| Compound | Space group | Case | Method | Remark | Result | experiment |
|---|---|---|---|---|---|---|
| Mg2Mn2Ta2O9 | P-3c1 | at 300 K | r²SCAN+U | - | phonon thermal conductivity (κph) 5.5 W/m-K; phonon thermal conductivity of the isotopically pure crystal 5.5 W/m-K; polycrystalline lattice thermal conductivity (100 nm grain size) 3.5 W/m-K; thermal diffusivity of the lattice 1.9 mm²/s; constant-volume heat capacity 2.82 MJ/(m³ K); mode-heat-capacity-weighted average anharmonic linewidth as a percentage of frequency 2.3 | - |
| RbPbPaO₅ | C2/c, no. 15 | - | r²SCAN shifted to the HSE06 gap | - | n∞ 1.95; ε_inf 3.82; index of refraction at 589 nm 2.03; optical anisotropy Δn in the long-wavelength limit 0.045; 589 nm birefringence 0.054; Abbe coefficient 15 | - |
| CaMg2P2O8 | P-3 | (10-11) surface, 3.8 Å film | DFT (PBEsol) | - | calculated VBM–CBM gap 4.64 eV | - |
| Sr3Sc2O6 | I4/mmm | self-trapped hole | r2SCAN meta-GGA | - | self-trapping energy EST 0.30 eV; energy level above the valence band maximum 1.14 eV; lattice distortion energy 0.84 eV | - |
| BaPd₃S₄ | Pm-3n, no. 223 | - | r2SCAN meta-GGA | - | density of states at the Fermi energy 0.13 per eV per atom | - |
| Li₂CdSnTe₄ | I-42m, no. 121 | - | r2SCAN meta-GGA | - | calculated VBM–CBM gap 1.19 eV | - |
| Cd₅TeS₄ | I-4m2, no. 119 | - | r²SCAN + spin-orbit coupling | The undoped crystal's own electrons and holes change the coefficient by 10 μV/K or more up to 10¹⁸ per cm³ at 900 K, and the second set's often at heavier doping and lower temperature too. Those values hang on the gap, and on giving electrons and holes the same relaxation time. r2SCAN usually makes a gap too narrow. HSE06 gives these bands a gap of 1.21 eV | undoped Seebeck coefficient at 600 K -434 μV/K; undoped Seebeck coefficient at 900 K -277 μV/K | - |
| Na₂PbNiCl₆ | R3, no. 146 | - | HSE06 hybrid DFT | - | calculated VBM–CBM gap 3.78 eV | - |
| garnet-type Mn₃Al₂Ge₃O₁₂ | - | - | r²SCAN+U | - | bulk modulus B 158 GPa | - |
| Ti2Fe12P7 | P-6 | - | r2SCAN meta-GGA | metallic, and in good metals electrons carry most of the heat | B/G 1.58; longitudinal speed of sound 6.97 km s⁻¹; sound velocity vT (shear mode) 4.08 km s⁻¹; average sound velocity 4.53 km s⁻¹; Debye characteristic temperature 599 K; κL,min 1.7 W/m-K | - |
| Mg₃Ni₂IrIn₃ | P-62m, no. 189 | - | r2SCAN meta-GGA | - | magnitude of e²qQ/h at the Ni site 6.73 MHz; maximum nickel nuclear quadrupole resonance (NQR) frequency 3.37 MHz; zz component of the In electric-field-gradient tensor in its principal axis system 6.39 ×10²¹ V/m²; electric field gradient asymmetry η at the indium nucleus 0.36; magnitude of e²qQ/h at the In site 119 MHz; maximum indium nuclear quadrupole resonance (NQR) frequency 19.7 MHz | - |
| Ac₂Lu₂TeS₅ | Amm2, no. 38 | - | r2SCAN meta-GGA | - | E_form -2.31 eV/atom | - |
| LiBeN | R3m, no. 160 | - | vdW-DF3-opt2 | - | volume per atom 8.1 Å^3/atom | LiBeN (P21/c): volume 8.58 Å³/atom (diffraction) |
| Sr₂MgZn | P4/mmm, no. 123 | sheared by +1.12% between the [100] and [001] axes | HSE06 hybrid DFT | - | calculated VBM–CBM gap 0.00 eV | - |
| CdInGaSe₂Te₂ | C2, no. 5 | uniaxial [001] strain of +1.2% | MACE-MPA-0 (machine-learned potential) | - | volume per atom 32.6 Å^3/atom | - |
| VO₂F | Pbcm, no. 57 | - | r²SCAN+rVV10 | - | b-axis hole effective mass 1.4 m₀; hole effective mass along a 7.2 m₀; effective mass of holes in the c direction 8.3 m₀ | - |
| FeOF | I4₁/a, no. 88 | - | r2SCAN meta-GGA | - | antiferromagnetic transition temperature 693 K; molecular-field ordering temperature 1140 K; Weiss temperature -1320 K; magnon bandwidth W 133 meV; maximum spin wave speed c_max 35 km s⁻¹ | FeOF (P42/mnm): Néel temperature 315 K |
| KFeCr2O8 | C2/m | - | r²SCAN+U | - | volume per atom 15.1 Å^3/atom | - |
| Y₄MnOSe₆ | P6₃mc, no. 186 | - | r2SCAN meta-GGA | - | electron occupation of the 4p subshell per selenium atom 4.7; centroid of the occupied Se 4p PDOS (E_VBM = 0) -2.39 eV | - |
| SrAl₃ | P6₃/mmc, no. 194 | - | r2SCAN meta-GGA | - | E_form -0.19 eV/atom | - |
| LaMgAu₂Zn | I-4m2, no. 119 | - | r2SCAN meta-GGA | - | Au–Zn nearest-neighbor distance 2.71 Å; Mg–Au nearest-neighbor distance 2.71 Å; La–Au nearest-neighbor distance 3.26 Å | - |
| O₀.₆₆₆₇Ge₀.₃₃₃₃ glass | - | Si_{Ge} | HSE06 hybrid DFT | this method failed its lab check; a learned potential made the glass; only 3 of 6 sites gave a value; the carrier often lies away from the defect | standard deviation of the thermodynamic transition level ε(-1/-2) with respect to the VBM, over sites 0.31 eV | - |
| CaPdAl | Imma, no. 74 | - | r2SCAN meta-GGA | - | zz component of the Ca electric-field-gradient tensor in its principal axis system 0.54 ×10²¹ V/m²; electric field gradient asymmetry η at the calcium nucleus 0.18; magnitude of e²qQ/h at the Ca site 0.529 MHz; maximum calcium nuclear quadrupole resonance (NQR) frequency 0.113 MHz; zz component of the Pd electric-field-gradient tensor in its principal axis system -5.76 ×10²¹ V/m²; electric field gradient asymmetry η at the palladium nucleus 0.89 | - |
| La₂Zr₂O₇ | C2/m, no. 12 | Hf_{La} | r²SCAN with HSE06 band edges | - | 0–0 transition energy for hole capture starting from charge state 0 5.09 eV; reorganisation energy λ for hole capture by a centre of charge 0 1.13 eV; mean phonon energy of the q → q + 1 hole-capture transition with q = 0 60 meV; lower-bound estimate of the Huang–Rhys parameter S for hole trapping in charge state 0 19.0; classical barrier for nonradiative hole capture in charge state 0 3.47 eV; vertical emission energy for radiative hole capture by the 0 state 3.96 eV | - |